Compound	Symmetry	System	experimental value	Functional	Remark	Energy of formation [eV per atom]
orthorhombic Sr3Co2O5Cl2	Imm2	-	-	r2SCAN+U	-	-2.29
monoclinic Ag2PbGaF8	P2/m	-	-	r2SCAN	-	-2.11
quadruple perovskite CaCu3Fe4O12	Im-3	-	-	r2SCAN+U	-	-1.45
BiOCl	-	ultrathin sheet	-	LDA	doubtful: it includes the strain energy of another functional's geometry	-1.48
rhombohedral EuCa6	R-3	-	-	SOGGA	doubtful: it includes the strain energy of another functional's geometry	0.02
tetragonal Ni4RuAl5	P4/mmm	-	-	r2SCAN	-	-0.69
triclinic CuInTeS	P1	-	-	PET-OMat-S+D3(BJ) (machine-learned potential)	-	-0.32
orthorhombic GaNbO4	Cmcm	-	-	vdW-DF-C09	doubtful: it includes the strain energy of another functional's geometry	-2.40
hexagonal Y4SnN2S	P-6m2	-	-	PET-MAD-S 1.6 (machine-learned potential)	-	-1.74
monoclinic SrCr2O6	C2/m	-	-	r2SCAN+U	-	-2.15
monoclinic Na10CaIn8TiS20	P2	-	-	HSE06	-	-1.12
tetragonal Ta5VMo4	P4/mmm	-	-	r2SCAN	-	-0.16
CsRbLi2Hg2Se4	Cmm2	-	-	vdW-DF3-opt2	-	-0.90
cubic GaF3	Pm-3m	-	GaF3 (R-3c): formation enthalpy = -1160 kJ/mol (298 K, thermochemical tables)	r2SCAN	-	-2.87
Mo4NiPt3	Pmmn	-	-	r2SCAN	-	-0.26
cubic FePt	Pm-3m	-	FePt (P4/mmm): formation enthalpy = -46 kJ/mol (high-temperature direct synthesis calorimetry)	SCAN	not the ground state	-0.28
ilmenite-type ZnTiO3	R-3	-	formation enthalpy = -309.1 kcal/mol (298 K)	r2SCAN	-	-2.65
trigonal RbKUCl6	P-31c	-	-	r2SCAN+U	-	-2.21
tetragonal BaPbTe2	I41/amd	-	-	r2SCAN+rVV10	-	-1.26
tetragonal FrMg4Sb3	P4/mmm	-	-	r2SCAN+rVV10	-	-0.62
monoclinic CsZnInBr2Cl4	C2	-	-	r2SCAN+D4+SOC	doubtful: it includes the strain energy of another functional's geometry	-1.57
orthorhombic WCu3	Immm	-	-	PET-OMat-S (machine-learned potential)	-	0.43
MgPt2Ag	P4/mmm	-	-	r2SCAN	-	-0.49
Y2PdZn	Fm-3m	-	-	r2SCAN	-	-0.62
monoclinic Ca4Pd2Ag	Cm	-	-	r2SCAN	-	-0.49
tetragonal K3NaSn3Se8	P4/nbm	-	-	HSE06+D3	-	-0.91
tetragonal BaPt2Al2	I4/mmm	-	-	r2SCAN	-	-1.00
hexagonal ordered Ga0.5Al0.5Te0.5Se0.5	P63mc	-	-	r2SCAN+rVV10	-	-0.60
tetragonal ordered Ta7W0.5Mo0.5	P4/mmm	-	-	r2SCAN	-	-0.03
tetragonal Fr4Sr3F10	I4/mmm	-	-	r2SCAN	-	-3.54
trigonal BSCl	P-3m1	-	-	optB86b-vdW	-	-0.71
monoclinic PtTeSe	P21/m	-	-	r2SCAN+rVV10	-	-0.42